Calculated properties

[DFT (LDA)] zircon-type ScPO4 in I41/amd: volume per atom = 10.2 Å3/atom [experiment: volume = 10.43 Å³/atom (diffraction)]
[r2SCAN+D4] α-Sb2Te3: volume per atom = 33.6 Å3/atom [experiment: volume = 31.24 Å³/atom (diffraction)]